## Pd5Cu4In (No. 123)
r2SCAN meta-GGA results
bulk modulus B: 165 GPa

## Mn3Pd5CuPb (No. 25)
r2SCAN meta-GGA results
mass per unit volume: 10.27 g/cm³
energy relative to the most stable decomposition products: 52 meV atom⁻¹
crystal binding energy relative to isolated atoms: 4.06 eV/atom
total DOS at the Fermi energy: 0.27 per eV per atom

## La2Pd2Pt6P (No. 38)
r2SCAN meta-GGA results
unscreened Drude plasma energy: 3.31 eV
minimum unscreened ħω_p over polarizations: 2.44 eV
lowest-energy plasmon: 12.56 eV
−Re(ε)/Im(ε) at a wavelength of 633 nm: 0.11
solar absorptance αs (opaque): 40 %
luminous transmittance of a 10 nm thick film: 21 %

## Hf2Co3Al (No. 194)
r2SCAN meta-GGA results
unscreened plasma frequency: 2.94 eV
RMS Fermi velocity: 2.34 ×10⁵ m/s
ρλ: 14.5 ×10⁻¹⁶ Ω m²
ħω_p,min: 2.44 eV
ωp,max: 3.76 eV
resistivity–mean free path product along the best axis: 9.65 ×10⁻¹⁶ Ω m²

## Ti2NiPdCu2Ga2 (No. 115)
r2SCAN meta-GGA results
absorption cross section per unit volume of a small sphere in water from 400 to 700 nm: 12 μm²/μm³
absorption cross section per unit volume of a small sphere in water from 700 to 1350 nm: 5.3 μm²/μm³

## C12H15O2S4Sb (No. 2)
r2SCAN+rVV10 results
Vzz at the Sb nucleus: -45.8 ×10²¹ V/m²
(Vxx − Vyy)/Vzz at the Sb site: 0.29
magnitude of the Sb quadrupole coupling constant: 602 MHz
highest ν_NQR(Sb): 178 MHz

## Ag4CdSi2S7 (No. 9), S-on-Si antisite defect (SSi), site 4a at 0.14 0.19 0.72, in the growth that favours it most
r2SCAN with HSE06 band edges results
remark: further charges may be stable
defect formation energy at the valence band maximum (q = +2): 1.79 eV
defect formation energy at the valence band maximum (q = +1): 1.30 eV
defect formation energy at the valence band maximum (q = 0): 1.19 eV
defect formation energy at the valence band maximum (q = -1): 2.88 eV
defect formation energy at the valence band maximum (q = -2): 4.16 eV

## RbYS2 (No. 166), Cr dopant on an Y site (CrY), in the growth that favours it most
r2SCAN+rVV10 with HSE06 band edges results
remark: further charges may be stable
defect formation energy at the valence band maximum (q = +4): 1.29 eV
defect formation energy at the valence band maximum (q = +3): 0.58 eV
defect formation energy at the valence band maximum (q = +2): 0.37 eV
defect formation energy at the valence band maximum (q = 0): 0.77 eV
defect formation energy at the valence band maximum (q = -1): 3.37 eV
defect formation energy at the valence band maximum (q = -2): 6.95 eV

## YIr6Ge4 (No. 187)
r2SCAN meta-GGA results
imaginary dielectric function ε2 (interband only) at 0.5 eV: 34
imaginary dielectric function ε2 (interband only) at 0.75 eV: 32
imaginary dielectric function ε2 (interband only) at 1 eV: 28
imaginary dielectric function ε2 (interband only) at 1.25 eV: 26
imaginary dielectric function ε2 (interband only) at 1.5 eV: 22
imaginary dielectric function ε2 (interband only) at 2 eV: 19

## Ca2YSbO6 (P21/c)
an estimate of Ce³⁺'s light (r2SCAN+U ΔSCF and a learned potential's force constants) results
estimated Stokes shift for trivalent cerium: 0.31 eV
est. emission FWHM per band (Ce³⁺ doublet, 300 K): 260 meV

## InGaN2 (No. 122), C dopant on a N site (CN), in equilibrium with the phases into which the crystal would decompose
r2SCAN with HSE06 band edges results
defect formation energy at the valence band maximum (q = +3): 2.69 eV
defect formation energy at the valence band maximum (q = +2): 3.25 eV
defect formation energy at the valence band maximum (q = +1): 3.29 eV
defect formation energy at the valence band maximum (q = 0): 3.22 eV
defect formation energy at the valence band maximum (q = -1): 4.20 eV

## MgP2 (No. 96)
r2SCAN meta-GGA results
electron–LO-phonon coupling constant αe: 0.653
binding energy of the electron polaron: 25 meV
averaged LO-phonon energy ELO: 39 meV

## wurtzite GaP (P63mc), at 4 GPa
r2SCAN meta-GGA results
atomic volume: 19 A^3/atom
experiment: GaP (F-43m) at ambient pressure: volume = 20.24 Å³/atom (diffraction)

## Ba4Lu6O13 (No. 45)
r2SCAN meta-GGA results
remark: without LO-TO splitting
highest phonon wavenumber at q = 0 (without LO–TO splitting): 745 cm⁻¹

## NiRhBO5 (No. 9), (110) surface, top layer O, then B, O and NiO and, on the other side, top layer Ni, then O
r2SCAN meta-GGA results
average surface energy: 0.52 J/m^2
mean tensile surface stress averaged over in-plane directions: -1.1 N/m

## KAsF6 (R-3), -3% uniaxial strain along [0001]
r2SCAN meta-GGA results
lowest Γ-point phonon frequency excluding acoustic modes (imaginary reported as negative): 61.27 cm⁻¹
⟨ε∞⟩: 1.984
long-wavelength index of refraction (isotropic average): 1.409
extraordinary minus ordinary refractive index: 0.015

## Pd6Ag2Sn (No. 12)
r2SCAN meta-GGA results
real part of the dielectric function at 633 nm: -8.4
ε″(633 nm): 18

## SmCoGe2 (No. 63)
r2SCAN meta-GGA results
mass per unit volume: 8.06 g/cm³
energy relative to the most stable decomposition products: 34 meV atom⁻¹
total DOS at the Fermi energy: 0.42 per eV per atom

## La12InSi5 (No. 71)
r2SCAN meta-GGA results
magnetization M: 0.1 μB per atom

## KSr2BiF8 (No. 139)
r2SCAN meta-GGA results
E_form: -3.5 eV/atom

## Heusler FeCo2In (Fm-3m)
vdW-DF2 results
magnetization M: 1.3 μB per atom

## HfNiGa (No. 189)
r2SCAN meta-GGA results
Vzz at the Hf nucleus: 9.41 ×10²¹ V/m²
(Vxx − Vyy)/Vzz at the Hf site: 0.80
magnitude of the Hf quadrupole coupling constant: 767 MHz
highest ν_NQR(Hf): 153 MHz
Vzz at the Ga nucleus: -2.84 ×10²¹ V/m²
(Vxx − Vyy)/Vzz at the Ga site: 0.98

## Mn3B (No. 63)
r2SCAN meta-GGA results
electronic DOS at the Fermi energy: 0.23 per eV per atom

## V2RhC (No. 166)
r2SCAN meta-GGA results
imaginary dielectric function ε2 (interband only) at 0.5 eV: 69
imaginary dielectric function ε2 (interband only) at 0.75 eV: 57
imaginary dielectric function ε2 (interband only) at 1 eV: 43
imaginary dielectric function ε2 (interband only) at 1.25 eV: 49
imaginary dielectric function ε2 (interband only) at 1.5 eV: 41
imaginary dielectric function ε2 (interband only) at 2 eV: 26